NaMg4V3O12 (I-42d) by r²SCAN (remark: without LO-TO splitting) → highest optical phonon frequency at Γ 917 1/cm
trigonal BaMg2As2 (0001)/hexagonal PrBr3 (10-10) by r²SCAN+rVV10 with HSE06 band edges (remark: 4f levels left out) → valence band discontinuity ΔEv (positive if higher in the film) 2.99 eV, conduction band discontinuity ΔEc (positive if higher in the film) 0.253 eV
Rb2ZrF6 (Cmcm) by r²SCAN → electronic band gap at the r2SCAN level without SOC 6.59 eV
Sr2SnO2S2 (C2/m) by SevenNet-l3i5 (machine-learned potential) → volume 20 Å3/atom
C11H10N2O4 (P-1) by r²SCAN+rVV10 → volume 10 Å3/atom
HgZn3S4 (Cm), at 1.5 GPa by HSE06 → min. optical phonon freq. at Γ (imag. as negative) 35.08 1/cm
LaAu7Ga5 (Imm2) by r²SCAN → average partial charge on lanthanum by Bader partitioning 1.67 e, average partial charge on gold by Bader partitioning -0.59 e, average partial charge on gallium by Bader partitioning 0.50 e
BaIn2P2 (R-3m) by G0W0@r²SCAN, with spin-orbit coupling where it matters, at 300 K → valence-band density of states mass from G₀W₀ 0.24 mₑ
TiRuCu4 (F-43m) by PBEsol → min. optical phonon freq. at Γ (imag. as negative) 97.01 1/cm, electron-phonon coupling strength λ 0.401, electronic mean free path ℓ at room temperature 2.591 nm
SrYFe2O5 (P4/mmm) by PBEsol → transverse elastic wave velocity in the polycrystal 3.589 km/s, θD from the mean sound velocity 527.4 K
NiTa (P4/nmm) by r²SCAN → heat of formation -0.2 eV per atom
D023 MnPd3 (I4/mmm), -2% isotropic strain within the (100) plane by CHGNet 0.3.0 (machine-learned potential) → volume 15 Å3/atom; vs observed: unstrained MnPd3 (I4/mmm): volume = 14.83 Å³/atom (diffraction)
Cu2Sn3 (P63/mmc), (0001)-oriented surface, 18.8 Å slab by BEEF-vdW → electron work function 4.4 eV
CsPb(CO3)2 (C2/c) by r²SCAN → volume 16 Å3/atom
orthorhombic MgSiO3 perovskite by HSE06 → calculated min. direct gap 8.04 eV; vs observed: MgSiO3 (enstatite, Pbca): band gap = 8.8 eV (300 K, normal-incidence specular reflectance)
Mg2CdBr6 (P-31m) by r²SCAN+rVV10 → effective mass of electrons in the (001) plane 0.37 mₑ, c-axis electron effective mass 0.42 mₑ